{"compound": "Y₃PtCu₃", "space_group": "Imm2", "method": "r2SCAN meta-GGA", "elastic constant (C11) [GPa]": 101, "elastic constant (C12) [GPa]": 66.5, "elastic constant (C13) [GPa]": 59.4, "elastic constant (C22) [GPa]": 112, "elastic constant (C23) [GPa]": 79.5, "elastic constant (C33) [GPa]": 118}
{"compound": "Ti3Sb", "space_group": "Cmcm", "method": "DFT (PBEsol)", "density of states within about 0.2 eV of the Fermi level [states/eV per atom]": 1.141}
{"compound": "zircon-type ErPO₄", "system": "point defect Erᵢ", "method": "r2SCAN with HSE06 band edges", "zero phonon line (electron capture at charge +2) [eV]": 4.41, "relaxation energy (electron capture at charge +2) [eV]": 2.64, "mean phonon energy (electron capture at charge +2) [meV]": 29, "classical barrier to nonradiative capture (electron capture at charge +2) [eV]": 0.30, "emission peak if radiative (electron capture at charge +2) [eV]": 1.78, "emission width at 300 K (electron capture at charge +2) [eV]": 0.91}
{"compound": "L10 NiPt", "system": "under biaxial strain of -1.2% in the (100) plane", "experimental value": "unstrained Ni0.5Pt0.5 (alloy, Fm-3m): ordered moment = 0.28 μB (for Ni, magnetic diffuse neutron scattering)", "method": "HSE06 hybrid DFT", "density of states within about 0.2 eV of the Fermi level [states/eV per atom]": 0.362, "spin polarisation near the Fermi level [%]": -40.13, "largest spin moment on one atom [μB]": 1.272, "energy relative to the unstrained cell [meV/atom]": 5.091, "mean in-plane stress, positive in tension [GPa]": -5.085}
{"compound": "Pb2HgS2Cl2", "space_group": "C2/m", "system": "+2% biaxial strain in the (001) plane", "method": "HSE06 hybrid DFT", "calculated smallest direct gap [eV]": 3.222, "energy relative to the unstrained cell [meV/atom]": 3.590, "mean in-plane stress, positive in tension [GPa]": 0.905}
{"compound": "Pt₂Al₃", "space_group": "P3̄m1", "experimental value": "formation enthalpy = -475 kJ/mol, or -0.9846 eV/atom (quoted from the de Boer and Pretorius compilations)", "method": "r2SCAN-L", "formation energy [eV/atom]": -0.99}
{"compound": "Cs4NaAu3", "space_group": "Pmm2", "method": "r2SCAN meta-GGA", "colour CIELAB (L*)": 57, "colour CIELAB (a*)": -1, "colour CIELAB (b*)": 6, "colour CIELAB (C*)": 6}
{"compound": "Gd₆NiCl₁₀", "space_group": "P1̄", "method": "r2SCAN+rVV10", "largest spin moment within a sphere [μB]": 7.03}
{"compound": "InO", "space_group": "I4/mmm", "system": "C on O's site, in the growth that favours it most", "method": "r2SCAN with HSE06 band edges", "formation energy with Fermi level at valence band top (charge +4) [eV]": 2.28, "formation energy with Fermi level at valence band top (charge +3) [eV]": 2.22, "formation energy with Fermi level at valence band top (charge +2) [eV]": 2.27, "formation energy with Fermi level at valence band top (charge +1) [eV]": 3.79}
{"compound": "V₂CrFe", "space_group": "Fm3̄m", "system": "+1.5% shear, axes [110] and [001]", "method": "WC", "density of states within about 0.2 eV of the Fermi level [states/eV per atom]": 0.499, "mean Fermi velocity [10⁵ m/s]": 2.790}
{"compound": "Sc₂ZnP", "space_group": "Amm2", "method": "r2SCAN meta-GGA", "colour CIELAB (L*)": 66, "colour CIELAB (a*)": 0.00, "colour CIELAB (b*)": -1, "colour CIELAB (C*)": 1}
{"compound": "Ag2Cr2SbS6", "space_group": "C2/m", "method": "r2SCAN meta-GGA", "electron mass (along a) [m_e]": 3.9, "electron mass (along b) [m_e]": 4.0, "electron mass (normal to the ab plane) [m_e]": 12}
{"compound": "Tb₃NS₃", "space_group": "Pnma", "system": "at T = 600 K", "method": "r2SCAN meta-GGA", "median free path (heat carriers) [nm]": 9.3, "median speed (heat carriers) [km/s]": 1.9, "median lifetime (heat carriers) [ps]": 5.1}
{"compound": "GeTe₂F₁₂", "space_group": "Pnnm", "method": "r2SCAN shifted to the HSE06 gap", "refractive index at long wavelengths": 1.51, "electronic permittivity": 2.28, "refractive index at 589 nm": 1.53, "birefringence at long wavelengths": 0.068, "birefringence at 589 nm": 0.074, "Abbe number": 48}
{"compound": "Sr₂PdIn₈", "space_group": "P4/mmm", "method": "r2SCAN meta-GGA", "elastic constant (C11) [GPa]": 85.1, "elastic constant (C12) [GPa]": 25.6, "elastic constant (C13) [GPa]": 29.6, "elastic constant (C33) [GPa]": 76.4, "elastic constant (C44) [GPa]": 27.8, "elastic constant (C66) [GPa]": 25.9}
{"compound": "NaAuI₂", "space_group": "R3̄m", "method": "r2SCAN+rVV10", "energy above hull [meV/atom]": 126, "cohesive energy [eV/atom]": 2.59, "density [g/cm³]": 5.02, "formation energy with spin-orbit coupling [eV/atom]": -0.597}
{"compound": "Cs2PdH6", "space_group": "Fm-3m", "method": "DFT (PBEsol)", "volume [Å³/atom]": 19.4}
{"compound": "CoPtO₃", "space_group": "R3̄", "method": "r2SCAN meta-GGA", "largest atomic moment [μB]": 2.48, "magnetisation [T]": 0.00, "lead of parallel spins over the best other order [meV per magnetic atom]": -4}
{"compound": "MoFeAs", "space_group": "Pnma", "method": "r2SCAN meta-GGA", "plasma frequency [eV]": 1.55, "rms Fermi velocity [×10⁵ m/s]": 1.54, "resistivity times mean free path [×10⁻¹⁶ Ω m²]": 35.7, "lowest plasma frequency [eV]": 1.40, "highest plasma frequency [eV]": 1.68, "resistivity times mean free path along best axis [×10⁻¹⁶ Ω m²]": 30.9}
{"compound": "MgBe₂P₂ (112̄0) surface", "space_group": "P3̄m1", "system": "10.9 Å thick layer", "method": "HSEsol", "surface ionization energy [eV]": 5.14}
{"compound": "V2MoNi", "space_group": "P4/mmm", "method": "rSCAN", "remark": "doubtful: it includes the strain energy of another functional's geometry", "formation energy [eV/atom]": -0.07}
{"compound": "AgMg₂AlTe₄", "space_group": "I4̄2m", "method": "r2SCAN meta-GGA", "volume [Å³/atom]": 32.3}
{"compound": "Cu₁₁Zn₃GeS₁₅", "space_group": "Cm", "method": "r2SCAN meta-GGA", "shear modulus [GPa]": 27, "Young's modulus [GPa]": 75}
{"compound": "YAg₂Si₂", "space_group": "I4/mmm", "method": "DFT (PBEsol)", "calculated band gap [eV]": 0.00}
{"compound": "Ca₅SiO₄(AsO₄)₂", "space_group": "P2₁2₁2₁", "method": "r2SCAN + SOC", "valence spin splitting [meV]": 0.00, "conduction spin splitting [meV]": 0.00}
{"compound": "Ca₂Mg(PO₄)₂·2H₂O", "space_group": "P1̄", "system": "point defect Hᵢ, Δμ at the growth limit of lowest defect ΔHf", "method": "r2SCAN with HSE06 band edges", "formation energy with Fermi level in mid gap [eV]": 1.77}
{"compound": "BaMg2GaSi", "space_group": "I4mm", "method": "r2SCAN meta-GGA", "permittivity at 633 nm (ε1)": 1.4, "permittivity at 633 nm (ε2)": 17}
{"compound": "SrCu", "space_group": "Pnma", "method": "r2SCAN meta-GGA", "volume [Å³/atom]": 28.3}
{"compound": "La₂DyAg", "space_group": "I4/mmm", "method": "HSE12", "magnetic moment [μB/atom]": 1.43}
{"compound": "NaCoO2", "space_group": "Pna21", "method": "r2SCAN+U", "calculated least direct gap [eV]": 1.64}
{"compound": "Y4Co3Al16", "space_group": "P4/mmm", "method": "r2SCAN meta-GGA", "remark": "metallic, and in good metals electrons carry most of the heat", "bulk over shear modulus": 1.32, "longitudinal sound speed [km/s]": 7.03, "transverse sound speed [km/s]": 4.32, "mean sound speed [km/s]": 4.76, "Debye temperature [K]": 548, "minimum lattice thermal conductivity [W/(m K)]": 1.3}
{"compound": "Ir₅Sn₆Bi (211) surface", "space_group": "I4mm", "method": "r2SCAN meta-GGA", "surface energy [J/m2]": 1.08}